When AgGa(SeO$_3$)$_2$ (Pnma) is calculated with r2SCAN, the E$_{form}$ is -1.04 eV/atom. When Cu$_2$HgSiTeS$_3$(010) surface (Cm) (top layer CuS, then HgSiTeS, from the bulk band edges) is calculated with HSE06, the surface electron affinity (EA) is 4.76 eV. When UCo$_2$Ge$_2$ (I4/mmm) is calculated with r2SCAN, the max. atomic moment is 2.30 μ_B, the μ_0M_s is 0.04 T, the absolute value of the spin polarization at E$_F$ is 11 % and the E(lowest non-FM order) − E(FM) is -70 meV per magnetic atom. We ran r2SCAN+rVV10 on Pd(001) in contact with TiO$_2$(110) (brookite type) (remark: this method failed a lab check: a work of adhesion's change between two substrates) and found that its separation work is 1.18 J/m², its adhesion energy W$_{ad}$ (capped at twice the metal's surface energy) is 1.18 J/m² and its wetting angle is 116 °. We ran r2SCAN on F$_{i}$ in Hf$_{12}$TiN$_7$ (R-3) and found that its volume change on inserting one F atom is 3.4 Å³ and its ΔM$_{tot}$ of the cell on adding one F atom is 0.00 μ_B. We ran PET-OMat-S (machine-learned potential) on Cd$_3$Y$_6$Al$_2$In (Immm) and found that its E$_{form}$ is -0.42 eV/atom. When Bi$_2$RuO$_6$ (P4$_2$/mnm) is calculated with r2SCAN, the max. atomic moment is 1.20 μ_B, the μ_0M_s is 0.00 T, the absolute value of the spin polarization at E$_F$ is 0.00 % and the E(lowest non-FM order) − E(FM) is -14 meV per magnetic atom. We ran HSE12 on the (010) surface of MgHg2SSe2 (Cmc21) (10.9 Å film) and found that its surface electron affinity (EA) is 4.29 eV. We ran HSE06 on La2MoO6 (I-42m) and found that its calculated band gap is 4.98 eV. In the lab, La2MoO6 (I-42m) shows a band gap of 3.65 eV (powder, absorption edge from reflection spectrum). We ran r2SCAN on RhPdAuSn (Pmmm) and found that its elastic tensor component C$_{11}$ is 223 GPa, its elastic tensor component C$_{12}$ is 165 GPa, its elastic tensor component C$_{13}$ is 147 GPa, its elastic tensor component C$_{22}$ is 241 GPa, its elastic tensor component C$_{23}$ is 123 GPa and its elastic tensor component C$_{33}$ is 224 GPa. We ran r2SCAN on NdPt$_3$ (Pm-3m) and found that its K$_0$ is 170 GPa. We ran HSE06 on Nb on Te's site in Te2SO7 (Pmn21) (remark: further charges may be stable) and found that its (+/0) level relative to the valence band maximum is 3.07 eV, its (+/0) level's depth below the conduction band minimum is 1.89 eV, its (0/−) level relative to the valence band maximum is 3.32 eV, its (0/−) level's depth below the conduction band minimum is 1.63 eV, its (−/3−) level relative to the valence band maximum is 3.51 eV and its (−/3−) level's depth below the conduction band minimum is 1.45 eV. When Hf$_6$NiSi$_2$ (P-62m) is calculated with r2SCAN, the density of states at the Fermi level is 0.70 per eV per atom. When ErZnAsO (P4/nmm) (at 300 K) is calculated with r2SCAN, the median v$_g$ of heat-carrying phonons along the κ$_{max}$ direction is 1.8 km s⁻¹ and the median lifetime of phonons carrying heat along the best-conducting direction is 7.2 ps. We ran r2SCAN on TiCoNiSi (F-43m) and found that its E$_{form}$ is -0.60 eV/atom. When BaSnN$_2$ (I-42d) is calculated with r2SCAN shifted to the HSE06 gap, the refractive index n (λ → ∞) is 2.43, the ε$_∞$ is 5.89, the optical constant n at 589 nm is 2.59, the birefringence in the long-wavelength limit is 0.152, the refractive-index anisotropy at 589 nm is 0.130 and the photon energy hν at the 1 per micron onset of direct absorption is 2.56 eV. When BaRhSn$_5$ (P4/mmm) is calculated with r2SCAN, the CIELAB lightness L* is 83, the CIELAB a* is -1, the CIELAB b* is 1 and the chroma C* is 2. We ran r2SCAN shifted to the HSE06 gap on Ba5Y8Zn4O21 (I4/m) and found that its refractive index n (λ → ∞) is 1.97, its ε$_∞$ is 3.89, its optical constant n at 589 nm is 2.01, its birefringence in the long-wavelength limit is 0.011, its refractive-index anisotropy at 589 nm is 0.012 and its Abbe no. is 42. We ran r2SCAN+rVV10 on ZnIn$_2$TeS$_3$ (P2/m) and found that its E$_{form}$ is -0.71 eV/atom. When cubic CsMgPO$_4$·6H$_2$O is calculated with r2SCAN, the hull distance is 0.0 meV per atom, the cohesive energy (E$_{coh}$) is 4.02 eV/atom and the ρ is 2.38 g/cc. Measurements on CsMgPO4(H2O)6 (phase not stated) find a density of 2.43 g/cm³ (298.55 K). We ran SCAN on V$_4$Cr (R-3m) (-3% uniaxial strain along [0001]) and found that its electronic DOS in a window of about ±0.2 eV centered on the Fermi energy is 1.452 states/eV per atom. We ran r2SCAN+rVV10 on amorphous La$_{0.39}$Hf$_{0.33}$Zr$_{0.28}$O$_{0.847}$N$_{0.639}$ (remark: a learned potential made the glass) and found that its electronic dielectric constant is 5.66 and its static dielectric constant κ is 26.0. When CrRhCl$_6$ (C2) is calculated with r2SCAN+U+rVV10, the hull distance is 4 meV per atom and the ρ is 3.47 g/cc. We ran HSE06+D3(BJ) on Cu3Al2InSe6 (C2) and found that its m$_e$* is 0.20 m_e.